Computed values

glassy Al0.61Mg0.17P0.14Si0.08O1.595 by r²SCAN+rVV10 (remark: a learned potential made the glass) => mean Born charge (Al) 2.76 e, mean Born charge (Mg) 2.07 e, mean Born charge (O) -1.74 e, mean Born charge (P) 3.48 e, mean Born charge (Si) 3.13 e
monoclinic HfVS2Se2 (space group Cm) by r²SCAN+D3(BJ) => lattice constant a 13.44 Å, lattice constant b 3.522 Å, lattice constant c 6.101 Å, density 5.824 g/cm³, mean distance to the nearest neighbour 2.467 Å, β of the conventional cell 116.9 °
glassy Si0.78La0.22O1.89 by r²SCAN+rVV10 (remark: a learned potential made the glass) => density 3.318 g/cm³, Young's modulus 67.423 GPa, mean coordination of the cations 4.626, mean bond length 1.918 Å, formation energy -3.151 eV/atom
rhombohedral iridium trifluoride (IrF3) (space group R-3c) by DFT-r2SCAN => mean linear thermal expansion at 300 K 10.8 ppm/K, fully quasi harmonic thermal expansion at 300 K 11.3 ppm/K, mean Gruneisen parameter at 300 K 0.76, thermal pressure at 300 K 2.1 MPa/K, zero point swelling 0.95 % of volume, volume at 300 K 12.27 Å³/atom; vs experiment: volume 12.13 Å³/atom (diffraction)
rhombohedral scandium iodate (Sc(IO3)3) (space group R-3) by r²SCAN+rVV10 => bulk modulus 42 GPa
hcp cobalt by DFT-r2SCAN => density 9.21 g/cm³; vs experiment: density 8.85 g/cm³ (α, hexagonal, 293 K)
hexagonal CaAlGeH (space group P6_3mc) by DFT-HSE06 => calculated least direct gap 1.86 eV
orthorhombic Ag2HgSnTe4 (space group Fmm2) by DFT-r2SCAN => lattice constant a 9.157 Å, lattice constant b 9.159 Å, lattice constant c 12.96 Å, density 6.387 g/cm³, mean distance to the nearest neighbour 2.789 Å